r2SCAN meta-GGA gives Na2RhCuH6 (space group P-3m1) an atomic volume of 11 Å³ per atom. r2SCAN meta-GGA predicts that La2Y2GePTe2 (space group No. 65) (3/3 superlattice) has an atomic volume of 29 Å³ per atom. MACE-MPA-0 (machine-learned potential) predicts that Hf4S (space group No. 221) has an atomic volume of 22 Å³ per atom. r2SCAN+U predicts that Cs3Mg2PuBr9 (space group No. 164) has an atomic volume of 34 Å³ per atom. PET-MAD-S 1.6 (machine-learned potential) gives Sn3Ge5 (space group No. 115) ((110) in-plane biaxial strain of -1.5%) an atomic volume of 27 Å³ per atom. r2SCAN+rVV10 gives BaSrIrGa (space group No. 160) an atomic volume of 34 Å³ per atom. r2SCAN+SOC predicts that BaSrF2 (space group No. 12) has an atomic volume of 28 Å³ per atom. optB88-vdW gives SrCa2Te3 (space group No. 164) an atomic volume of 34 Å³ per atom. DFT (PBEsol) gives MnCu2B4 (space group No. 71) an atomic volume of 8 Å³ per atom. MACE-MPA-0 (machine-learned potential) gives BaSrTe2 (space group No. 160) an atomic volume of 41 Å³ per atom. r2SCAN meta-GGA predicts that YCu3As2 (space group Pmmn) (no spin) has an atomic volume of 16 Å³ per atom. r2SCAN meta-GGA gives MgInSn4 (space group No. 14) an atomic volume of 26 Å³ per atom. r2SCAN+rVV10 gives Cd4TeS3 (space group No. 215) an atomic volume of 27 Å³ per atom. r2SCAN meta-GGA gives Sc4InGa (space group P-6m2) an atomic volume of 22 Å³ per atom. N12 gives Ir2Pb (space group No. 62) an atomic volume of 17 Å³ per atom. r2SCAN+rVV10 gives Hf3SiC (space group No. 63) an atomic volume of 16 Å³ per atom. DFT (PBEsol) predicts that SrIrGe3 (space group No. 107) (+0.75% strain applied along the [110] axis) has an atomic volume of 20 Å³ per atom. r2SCAN meta-GGA predicts that Ti3Ni4Si4 (space group No. 71) has an atomic volume of 13 Å³ per atom. r2SCAN+D3(BJ) gives V2Se5 (space group No. 59) an atomic volume of 28 Å³ per atom. TM predicts that half-Heusler YPdSb has an atomic volume of 23 Å³ per atom. PET-MAD-S 1.6 (machine-learned potential) gives RbK2NaCl4 (space group P2/m) an atomic volume of 30 Å³ per atom. r2SCAN meta-GGA predicts that Ta4MoRh (space group No. 123) has an atomic volume of 17 Å³ per atom. GFN1-xTB (tight binding) predicts that SiSn (space group No. 164) (+1% strain applied along the [11-20] axis) has an atomic volume of 28 Å³ per atom. r2SCAN meta-GGA predicts that CuHgGaTe3 (space group No. 8) has an atomic volume of 30 Å³ per atom. rev-vdW-DF2 gives TiSn2Pt2S10 (space group P3m1) an atomic volume of 20 Å³ per atom. BLYP gives MgTe (space group F-43m) (+1% biaxial strain in the (110) plane) an atomic volume of 37 Å³ per atom. In the lab, unstrained MgTe (P63mc) shows a volume of 33.00 Å³/atom (diffraction). r2SCAN meta-GGA gives SrTa4O11 (space group No. 182) an atomic volume of 13 Å³ per atom. In the lab, it shows a volume of 13.05 Å³/atom (295 K, diffraction). PET-OMAD-S (machine-learned potential) predicts that Y2SSe2 (space group No. 71) ((100) in-plane biaxial strain of -1.5%) has an atomic volume of 26 Å³ per atom. r2SCAN+U predicts that CeNi(PO4)2 (space group No. 164) has an atomic volume of 12 Å³ per atom. r2SCAN meta-GGA gives Al3NbO6 (space group No. 12) an atomic volume of 10 Å³ per atom. rev-vdW-DF2 gives VTe2 (space group No. 186) (pressurized to 0.5 GPa) an atomic volume of 25 Å³ per atom. In the lab, VTe2 (C2/m) at ambient pressure shows a volume of 24.47 Å³/atom (diffraction). DFT (PBEsol) gives PbSe (space group Pm-3m) (at 6 GPa) an atomic volume of 23 Å³ per atom. Measurements on PbSe (Fm-3m) at ambient pressure find a volume of 28.45 Å³/atom (120 K, diffraction).